{"formula": "ThRh3 (Pm-3m, Z = 1, diffraction)", "source": "lab-measured", "unit cell volume": "71.27 Å³, or 17.82 Å³ per atom"}
{"formula": "BH4C6Br3 (I41/a, 224 atoms per cell, 173 K, diffraction)", "source": "lab-measured", "unit cell volume": "3488 Å³, or 15.57 Å³ per atom"}
{"formula": "Tm4Zn5Ge6 (Cmc21, Z = 4)", "source": "lab-measured", "unit cell volume": "1165 Å³, or 19.42 Å³ per atom"}
{"formula": "Ti3Al (P63/mmc, Z = 2, 300 K, diffraction)", "source": "lab-measured", "unit cell volume": "133.8 Å³, or 16.72 Å³ per atom"}
{"formula": "NiAsRh (P4/nmm, Z = 2, powder X-ray diffraction)", "source": "lab-measured", "unit cell volume": "77.59 Å³, or 12.93 Å³ per atom"}
{"formula": "LaF3 (tysonite, P-3c1, 24 atoms per cell, 288 K)", "source": "lab-measured", "unit cell volume": "328.8 Å³, or 13.70 Å³ per atom"}
{"formula": "C (Fd-3m, 8 atoms per cell, 323 K, diffraction)", "source": "lab-measured", "unit cell volume": "45.38 Å³, or 5.67 Å³ per atom"}
{"formula": "AmB6 (CaB6 type, Pm-3m, 7 atoms per cell)", "source": "lab-measured", "unit cell volume": "69.7 Å³, or 9.96 Å³ per atom"}
{"formula": "V4Fe2O13 (P21/c, 76 atoms per cell, 153 K, diffraction)", "source": "lab-measured", "unit cell volume": "1112 Å³, or 14.63 Å³ per atom"}
{"formula": "CrBe2 (MgZn2 type (C14), P63/mmc, Z = 4)", "source": "lab-measured", "unit cell volume": "109.8 Å³, or 9.15 Å³ per atom"}
{"formula": "RbPrS2 (α-NaFeO2 type, R-3m, hexagonal axes, Z = 3, X-ray diffraction)", "source": "lab-measured", "unit cell volume": "353 Å³, or 29.42 Å³ per atom"}
{"formula": "CeCd3P3 (hexagonal ScAl3C3-type, P63/mmc, 14 atoms per cell, powder X-ray diffraction)", "source": "lab-measured", "unit cell volume": "333.6 Å³, or 23.83 Å³ per atom"}
{"formula": "LaPt2 (Fd-3m, Z = 8, diffraction)", "source": "lab-measured", "unit cell volume": "466.4 Å³, or 19.43 Å³ per atom"}
{"formula": "BaWO4 (I41/a, Z = 4)", "source": "lab-measured", "unit cell volume": "400 Å³, or 16.67 Å³ per atom"}
{"formula": "CeZn2 (Imma, Z = 4, diffraction)", "source": "lab-measured", "unit cell volume": "263.1 Å³, or 21.93 Å³ per atom"}
{"formula": "Eu3BWO9 (P3, 28 atoms per cell, diffraction)", "source": "lab-measured", "unit cell volume": "344.9 Å³, or 12.32 Å³ per atom"}
{"formula": "BaCu2GeS4 (P31, Z = 3, diffraction)", "source": "lab-measured", "unit cell volume": "519.6 Å³, or 21.65 Å³ per atom"}
{"formula": "HfCo3B2 (P6/mmm, Z = 1, diffraction)", "source": "lab-measured", "unit cell volume": "61.59 Å³, or 10.27 Å³ per atom"}
{"formula": "Ca2In4Au3 (Pnma, 36 atoms per cell, diffraction)", "source": "lab-measured", "unit cell volume": "825.4 Å³, or 22.93 Å³ per atom"}
{"formula": "U2N3 (Mn2O3 type, Ia-3, 80 atoms per cell, X-ray diffraction)", "source": "lab-measured", "unit cell volume": "1218 Å³, or 15.22 Å³ per atom"}
{"formula": "PbFe12O19 (P63/mmc, 64 atoms per cell)", "source": "lab-measured", "unit cell volume": "693.1 Å³, or 10.83 Å³ per atom"}
{"formula": "PrBRh3 (Pm-3m, Z = 1, diffraction)", "source": "lab-measured", "unit cell volume": "74.62 Å³, or 14.92 Å³ per atom"}
{"formula": "NbCu3Te4 (P-43m, 8 atoms per cell, powder, X-ray diffraction)", "source": "lab-measured", "unit cell volume": "207.7 Å³, or 25.96 Å³ per atom"}
{"formula": "C6H3O3NI2 (P-1, Z = 2, 120 K, diffraction)", "source": "lab-measured", "unit cell volume": "432.6 Å³, or 14.42 Å³ per atom"}